First-principles data

orthorhombic CrGaSe3 (Pnma), at a temperature of 300 K
functional: DFT (r2SCAN)
κ-weighted median phonon group velocity for transport along the most conductive direction: 1.7 km/s
median relaxation time τ of the heat carriers in the direction of maximum thermal conductivity: 26 ps

rhombohedral UHSeI (R3m)
functional: r2SCAN+rVV10
average volume of uranium atoms by Bader partitioning: 19.2 Å3
average volume of hydrogen atoms by Bader partitioning: 6.5 Å3
average volume of selenium atoms by Bader partitioning: 32.3 Å3
average volume of iodine atoms by Bader partitioning: 37.5 Å3

tetragonal Ga4ZnRh3La2 (P-4m2)
functional: DFT (r2SCAN)
volume-normalised absorption cross-section of a small spherical particle in water over 400–700 nm: 21 μm²/μm³
volume-normalised absorption cross-section of a small spherical particle in water over 700–1350 nm: 5.6 μm²/μm³

Ge2P3N (P21)
functional: optB88-vdW
density of states within about 0.4 eV of the Fermi energy: 0.237 states/eV per atom

trigonal MoTa3N2 (P3m1), C incorporated on the N sublattice (next to 6 Ta), on 1 of 8 sublattice sites
functional: PBEsol+DMFT
largest screened d-shell local moment in the paramagnetic phase: 0.120 μ_B
max. instantaneous d moment: 1.777 μ_B

rhombohedral ZnPt2CoSc4 (R-3m)
functional: DFT (r2SCAN)
magnetic moment per atom: 0.00 μB per atom

monoclinic CsCl4 (P2_1/c)
functional: r2SCAN+rVV10
DOS effective mass m_d* of the conduction band: 28 m0
electron effective density of states (Nc) at 300 K: 3.7e+21 per cm³
energy offset of the second conduction band from the first: 0.00 eV
m_h: 11 m0
hole density-of-states effective mass: 13 m0
effective density of states at the valence band edge at 300 K: 1.1e+21 per cm³

tetragonal Sn4Pd3MgCa2 (P-4m2)
functional: DFT (r2SCAN)
volume-normalised absorption cross-section of a small spherical particle in water over 400–700 nm: 31 μm²/μm³
volume-normalised absorption cross-section of a small spherical particle in water over 700–1350 nm: 5.2 μm²/μm³

NiAs-type manganese(II) oxide (P6_3/mmc)
functional: hybrid DFT (HSE06)
volume: 10.9 Å³/atom
measured: MnO (Fm-3m): volume = 11.02 Å³/atom (diffraction)

monoclinic NiMnHf4P2 (Pm)
functional: DFT (r2SCAN)
average volume of hafnium atoms by Bader partitioning: 14.6 Å3
average volume of manganese atoms by Bader partitioning: 17.3 Å3
average volume of nickel atoms by Bader partitioning: 16.9 Å3
average volume of phosphorus atoms by Bader partitioning: 19.7 Å3

tetragonal In2TeS4 (I4/m)
functional: hybrid DFT (HSE06)
calculated E_g (direct): 2.63 eV

triclinic InK6Sb3 (P1)
functional: r2SCAN+rVV10
nearest-neighbour bond length d(In–Sb): 2.79 angstrom
nearest-neighbour bond length d(K–Sb): 3.40 angstrom
nearest-neighbour spacing d(K–K): 3.44 angstrom

Rb2BeGeSe4 (Fddd)
functional: r2SCAN+rVV10
DOS effective mass m_d* of the conduction band: 5.3 m0
electron effective density of states (Nc) at 300 K: 3.1e+20 per cm³
energy offset of the second conduction band from the first: 0.00 eV
m_h: 1.5 m0
hole density-of-states effective mass: 2.1 m0
effective density of states at the valence band edge at 300 K: 7.7e+19 per cm³

ZrCuSiAs-type MnLaAsO
functional: DFT (r2SCAN)
energy above hull (E_hull): 0.0 meV per atom
atomisation energy per atom: 5.42 eV atom⁻¹
ρ: 6.15 g/cm³

monoclinic HfY5N6 (C2/m), pressurized to 10 GPa
functional: hybrid DFT (HSE06)
volume: 13.2 Å³/atom

CsTl2Bi2Cl9 (P-3m1)
functional: r2SCAN+rVV10
effective mass of electrons: 0.77 m0

rhombohedral Cd7Sr6K2Ge39 (R3), temperature: 300
functional: Boltzmann equation in PET-MAD, on a structure that the potential relaxed and DFT didn't
relative weight of the Wigner coherence term in κ_lat at 300 K (BTE with an ML interatomic potential): 72.84 %
proportion of heat-carrying phonon scattering due to 4-phonon interactions at 300 K (Peierls-Boltzmann equation, machine-learning force field): 15.4 %
cutoff MFP giving half of the total lattice thermal conductivity at 300 K by the BTE with a machine-learned force field: 1.8 nm
MLIP lattice thermal conductivity in the a direction at 300 K from the phonon BTE: 0.32 W/(m·K)
b-axis lattice thermal conductivity at 300 K (machine-learned interatomic potential, phonon BTE): 0.32 W/(m·K)
c-axis lattice thermal conductivity at 300 K from the Boltzmann transport equation with a machine-learned potential: 0.32 W/(m·K)

monoclinic barium orthogermanate (010) surface (P2_1/c), outermost layer half a plane of Ba2O2, subsurface Ba, 2 O, GeO, GeO, 2 O, Ba and Ba2O2, from the bulk band edges
functional: hybrid DFT (HSE06)
E_vac − E_CBM: -0.52 eV

K3Pt2O6 (R-3)
functional: DFT (r2SCAN)
K 3p electron count per atom (filled states): 6.0
centroid of the occupied K 3p PDOS (E_F = 0): -12.88 eV
Pt 5d electron count per atom (filled states): 7.5
centroid of the occupied Pt 5d PDOS (E_F = 0): -4.11 eV
O 2p electron count per atom (filled states): 4.9
centroid of the occupied O 2p PDOS (E_F = 0): -3.20 eV

tetragonal Mn2Ba2OSe2F2 (I4/mmm), at a temperature of 300 K
functional: DFT (r2SCAN)
lattice thermal conductivity along the a axis within a single 100 nm grain: 2.3 W/(m·K)
single-grain lattice thermal conductivity κ_l (b axis, 100 nm grain): 2.3 W/(m·K)
κ_L along c in a single 100 nm grain: 1.1 W/(m·K)

rhombohedral TiAl3Mg2S8 (R-3m), at a temperature of 300 K
functional: DFT (r2SCAN)
cubic anharmonic force as a percentage of the harmonic force at classical thermal displacements: 18
percent of heat-carrying phonon scattering due to four-phonon processes: 4
off-diagonal contribution to lattice thermal conductivity in percent: 6

monoclinic VCrF7 (Cm)
functional: r2SCAN+U+rVV10
calculated band gap: 0.00 eV

Pb3GeBr6Cl2 (C2/m)
functional: r2SCAN+rVV10
energy above hull (E_hull): 68 meV per atom
atomisation energy per atom: 3.05 eV atom⁻¹
ρ: 5.19 g/cm³
formation energy per atom including spin-orbit coupling: -0.902 eV atom⁻¹

orthorhombic osmium hexafluoride
functional: hybrid DFT (HSE06)
calculated band gap: 1.66 eV

monoclinic Ti2Mn2BiSr3O12 (C2/m)
functional: r2SCAN+U shifted to the HSE06 gap
photon energy at which the direct absorption coefficient reaches 10 μm⁻¹: 1.94 eV

rhombohedral Cu4ScP2 (R-3m)
functional: DFT (r2SCAN)
ε′(633 nm): 3.3
imaginary part of the dielectric function at 633 nm: 20

orthorhombic BeCdSe2 (Pmc2_1)
functional: DFT (r2SCAN)
maximum longitudinal piezoelectric stress coefficient: 0.10 C/m2
max. longitudinal piezo coefficient d: 1.6 pC/N
max. piezo charge constant d (shear mode): 3.4 pC/N
hydrostatic charge coefficient d_h (absolute value): 0.6 pC/N
maximum g_33 over all directions: 20.3 mV m/N
highest thickness coupling coefficient k_t²: 0.1 %

La2CF (R-3m)
functional: Boltzmann equation in r2SCAN
coherence fraction κ_C/(κ_P + κ_C) at 300 K from r2SCAN BTE calculations: 1.28 %
r2SCAN average phonon linewidth-to-frequency ratio at 300 K: 2.5 %

tetragonal Cu2LuGdO2S2 (P4mm)
functional: r2SCAN shifted to the HSE06 gap
refractive index n (λ → ∞): 2.53
ion-clamped dielectric constant: 6.39
n(589 nm): 2.68
birefringence Δn at long wavelengths: 0.098
Δn at 589 nm: 0.137
photon energy at which the direct absorption coefficient reaches 1 μm⁻¹: 2.62 eV

BiVO4 (Cmcm)
functional: hybrid DFT (HSE06)
ion-clamped dielectric constant: 4.51
refractive index n: 2.12
n_max − n_min: 0.044
below-gap reflectance: 0.130
electronic polarizability: 12.4 Å³ per formula unit
measured: BiVO4 (phase not stated): refractive index = 2.45 (at 670 nm, mean index)

3R-molybdenum diselenide, at a temperature of 300 K
functional: r2SCAN+rVV10
lattice contribution to the thermal conductivity: 34 W/(m·K)
κ_L (isotopically pure): 37 W/(m·K)
lattice thermal conductivity at a crystallite size of 100 nm: 14 W/(m·K)
thermal diffusivity of the lattice: 18 mm²/s
constant-volume heat capacity: 1.84 MJ/(m³ K)
anharmonic phonon linewidth as a percentage of phonon frequency (weighted by heat capacity): 0.31
measured: MoSe2 (P63/mmc): thermal conductivity = 35 W/(m K) (in the basal plane, 295 K, time-domain thermoreflectance)

rhombohedral perovskite lanthanum cobaltite
functional: r2SCAN+U
La-projected ⟨ω_ph⟩: 134 1/cm
Co-projected ⟨ω_ph⟩: 310 1/cm
O-projected ⟨ω_ph⟩: 393 1/cm